| Formula | Space group | Case | Theory | Result | observed |
|---|---|---|---|---|---|
| MnNiAl2 | P4/mmm | - | r2SCAN, quasi-harmonic to first order | mean linear thermal expansion coefficient at 300 K from r2SCAN 13.0 ppm/K; mean linear CTE (300–1000 K, r2SCAN) 14.1 ppm/K; r2SCAN Grüneisen parameter γ at 300 K 1.52; isochoric temperature derivative of pressure at 300 K from r2SCAN 4.41 MPa/K | - |
| AgBa | - | (010) slab, ~10 Å thick, outermost Ag replaced by Cd | optB88-vdW | theoretical VBM–CBM gap 0.00 eV | - |
| Zn2Hf | P63/mmc, #194 | - | r²SCAN | V/N 16.6 Å3/atom | Zn2Hf (Fd-3m): volume 16.34 Å³/atom (diffraction) |
| La2PbO2 | I4/mmm, #139 | - | r²SCAN | shear modulus of elasticity 31 GPa; E-modulus 79 GPa | - |